When Ni$_{4}$NdB [P6/mmm] is calculated with r2SCAN, the mean atomic volume is 13 Å³ per atom. Experimentally, it has a volume of 12.74 Å³/atom (diffraction).